DFT results

Within HSE06, a C substitutional on O (CO) in O₀.₄₅₄₅Si₀.₃₆₃₆N₀.₁₈₁₈ glass (avg. over sites) (remark: this method failed its lab check in oxides; a learned potential made the glass; HSE06 spreads holes too much in silica) is found to have a (2+/+) CTL above the VBM of 0.65 eV, a (2+/+) CTL below the CBM of 4.80 eV, a (+/0) CTL above the VBM of 1.67 eV, a (+/0) CTL below the CBM of 3.78 eV, a (0/−) CTL above the VBM of 2.80 eV and a (0/−) CTL below the CBM of 2.66 eV. Holes in CdAlAsSe (R3m) was studied in r2SCAN + spin-orbit coupling, where its highest power factor normalised by the relaxation time at room temperature with a Seebeck coefficient of magnitude no less than 100 microvolts per K equals 6.3 ×10¹⁰ W/(m K² s) and its highest power factor normalised by the relaxation time at 600 K with a Seebeck coefficient of magnitude no less than 100 microvolts per K equals 24 ×10¹⁰ W/(m K² s). Within HSE06, the (0001) surface of Ga2Al4O9 (P-3c1) (ending in Ga over 3 O, from the bulk band edges) is found to have a surface EA of 0.73 eV. Within r2SCAN+rVV10, the MgAg(110) [Pm-3m]/Mg₂PN₃(100) [Cmc2₁] interface (remark: this method failed a lab check: work of separation) is found to have a work of separation W_sep of 1.05 J m-2. zinc-blende ZnS (F-43m) (+4.5% shear strain between [110] and [001]) was studied in r2SCAN, where its average lattice thermal conductivity at room temperature equals 31.10 W/(m·K) and its κ_l,avg (300 K, no isotope scattering) equals 34.44 W/(m·K). As measured, unstrained ZnS (F-43m) has a thermal conductivity of 27.2 W/(m K) (298 K, multispectral-grade CVD). the Mg-Ga compound Mg₂Ga₇ (P-31m) was studied in r2SCAN, where its ⟨q_Bader⟩(Mg) equals 1.52 e and its ⟨q_Bader⟩(Ga) equals -0.43 e. Within HSE06, InGa₄As₂Sb₃ (Imm2) (biaxial ε_∥ = -1%, (001) plane) is found to have a calculated bandgap of 0.45 eV. Within r2SCAN+rVV10, sodium scandium aluminum telluride (Na₄Sc₃AlTe₈) (R-3m) is found to have an average volume of sodium atoms by Bader partitioning of 10.0 Å3, an average volume of scandium atoms by Bader partitioning of 11.8 Å3, an average volume of aluminum atoms by Bader partitioning of 8.3 Å3 and an average volume of tellurium atoms by Bader partitioning of 45.7 Å3. Within HSE06, CaCuSbTe₃ (P2₁/m) is found to have a calculated minimum direct band gap of 1.25 eV, a calculated band gap with SOC of 0.95 eV and a calculated spin-orbit-corrected direct band-gap energy of 1.04 eV. calcium germanide (CaGe₃) (R-3m) was studied in r2SCAN, where its number of 4s electrons per germanium atom in filled states equals 1.6, its occupied Ge 4s band centre relative to E_F equals -7.92 eV, its number of 4p electrons per germanium atom in filled states equals 2.8 and its occupied Ge 4p band centre relative to E_F equals -3.35 eV. cesium lithium fluoride (Cs₂LiF₃) (C2/m) was studied in r2SCAN, where its energy above hull (E_hull) equals 10 meV/atom, its energy of cohesion equals 3.88 eV/atom and its ρ equals 4.42 g cm⁻³. yttrium cobalt silicide (YCo₃Si₇) (R-3c) was studied in r2SCAN, where its calculated bandgap equals 0.00 eV. Within r2SCAN, vanadium(V) oxide (Cc) is found to have a band-gap shift per unit pressure of -6.8 meV/GPa, a calculated band gap volume deformation potential of 0.14 eV, a calculated dE_g^dir/d ln V of 0.64 eV and a bulk modulus −V(∂P/∂V) of 19.8 GPa. Experiment gives V2O5 (Pmmn) a bulk modulus of 50 GPa. Al₄GeHfO₁₀ (Amm2) (at p = 5 GPa) was studied in PET-MAD-S 1.6 (machine-learned potential) (remark: without LO-TO splitting), where its ω_max(Γ) equals 914 cm^-1. Within r2SCAN, barium palladium titanium oxide (Ba₂PdTiO₆) (Fm-3m) is found to have an energy above hull (E_hull) of 41 meV/atom, an energy of cohesion of 5.49 eV/atom and a ρ of 6.80 g cm⁻³. NaYb(CO₃)F₂ (Pnma) was studied in r2SCAN, where its average volume per atom equals 12.2 Å3/atom. In experiments on it, the volume is 12.27 Å³/atom (298 K, diffraction).